DFT results

Q: What does r2SCAN+U+rVV10 give for MnTl$_3$NaCl$_6$ (R$\bar{3}$c)?
A: The formation energy relative to the convex hull is 6 meV atom⁻¹, the theoretical density is 5.10 g cm⁻³ and the ΔE$_f$ with SOC is -1.418 eV per atom.

Task: estimate the r2SCAN+rVV10 result for K$_8$As$_2$Se (Immm).
Answer: formation energy relative to the convex hull 14 meV atom⁻¹, cohesive energy 2.15 eV per atom and theoretical density 2.44 g cm⁻³

Task: estimate the r2SCAN+rVV10 result for InSrP (P3m1).
Answer: formation energy relative to the convex hull 97 meV atom⁻¹, cohesive energy 3.55 eV per atom and theoretical density 4.60 g cm⁻³

Task: estimate the r2SCAN+rVV10 result for InLa$_5$Se$_8$ (I$\bar{4}$).
Answer: formation energy relative to the convex hull 16 meV atom⁻¹, cohesive energy 5.38 eV per atom and theoretical density 6.33 g cm⁻³

Q: What does r2SCAN+rVV10 give for GaIn$_2$I$_8$ (C2/m)?
A: The formation energy relative to the convex hull is 86 meV atom⁻¹, the cohesive energy is 2.31 eV per atom, the theoretical density is 4.85 g cm⁻³ and the ΔE$_f$ with SOC is -0.493 eV per atom.

Q: What does r2SCAN+rVV10 give for ZrCe$_3$K$_3$S$_8$ (R$\bar{3}$m)?
A: The formation energy relative to the convex hull is 24 meV atom⁻¹, the cohesive energy is 5.16 eV per atom and the theoretical density is 3.43 g cm⁻³.

Q: What does r2SCAN+rVV10 give for platinum(IV) fluoride (P2/c)?
A: The formation energy relative to the convex hull is 70 meV atom⁻¹, the cohesive energy is 3.32 eV per atom, the theoretical density is 6.76 g cm⁻³ and the ΔE$_f$ with SOC is -1.417 eV per atom.
Experiment gives PtF4 (Fdd2) a density of 7.08 g/cm³ and a formation enthalpy of -681.2 kJ/mol (at 298 K, by solution calorimetry).

Task: estimate the r2SCAN+rVV10 result for C$_8$H$_{14}$Cl$_2$N$_{10}$ (P$\bar{1}$).
Answer: formation energy relative to the convex hull 231 meV atom⁻¹, cohesive energy 4.39 eV per atom and theoretical density 1.71 g cm⁻³

Task: estimate the r2SCAN+rVV10 result for CdHClF2 (P21/m, No. 11).
Answer: formation energy relative to the convex hull 43 meV atom⁻¹, cohesive energy 3.18 eV per atom and theoretical density 5.04 g cm⁻³

Q: What does DFT-r2SCAN give for AuCuRb$_2$O$_4$ (Amm2)?
A: The formation energy relative to the convex hull is 12 meV atom⁻¹, the cohesive energy is 3.52 eV per atom, the theoretical density is 4.97 g cm⁻³ and the ΔE$_f$ with SOC is -1.015 eV per atom.

Q: What does r2SCAN+U give for Zr11VO24 (Pmm2)?
A: The formation energy relative to the convex hull is 41 meV atom⁻¹ and the theoretical density is 5.92 g cm⁻³.

Task: estimate the r2SCAN+rVV10 result for CsLuHgTe3 (Cmcm).
Answer: formation energy relative to the convex hull 0.0 meV atom⁻¹, cohesive energy 3.40 eV per atom, theoretical density 6.88 g cm⁻³ and ΔE$_f$ with SOC -1.128 eV per atom

Task: estimate the DFT-r2SCAN result for AlSr$_2$BaO$_4$F (I4/mcm).
Answer: formation energy relative to the convex hull 0.0 meV atom⁻¹, cohesive energy 5.75 eV per atom and theoretical density 5.26 g cm⁻³

Q: What does r2SCAN+U+rVV10 give for V$_6$MgO$_5$F$_{19}$ (P1)?
A: The formation energy relative to the convex hull is 39 meV atom⁻¹ and the theoretical density is 3.45 g cm⁻³.

Task: estimate the r2SCAN+rVV10 result for ordered K$_{0.4}$Li$_{0.6}$I (C2/m).
Answer: formation energy relative to the convex hull 3 meV atom⁻¹, cohesive energy 2.89 eV per atom, theoretical density 3.62 g cm⁻³ and ΔE$_f$ with SOC -1.479 eV per atom

Task: estimate the DFT-r2SCAN result for VCrS$_3$ (P2$_1$/m).
Answer: formation energy relative to the convex hull 11 meV atom⁻¹, cohesive energy 4.53 eV per atom and theoretical density 3.79 g cm⁻³

Task: estimate the r2SCAN+rVV10 result for C$_2$N$_3$S$_3$ (P2$_1$/c).
Answer: formation energy relative to the convex hull 438 meV atom⁻¹, cohesive energy 4.46 eV per atom and theoretical density 2.24 g cm⁻³

Task: estimate the r2SCAN+rVV10 result for IrTlH$_2$Cl$_8$ (P$\bar{1}$).
Answer: formation energy relative to the convex hull 41 meV atom⁻¹, cohesive energy 2.86 eV per atom, theoretical density 4.17 g cm⁻³ and ΔE$_f$ with SOC -0.766 eV per atom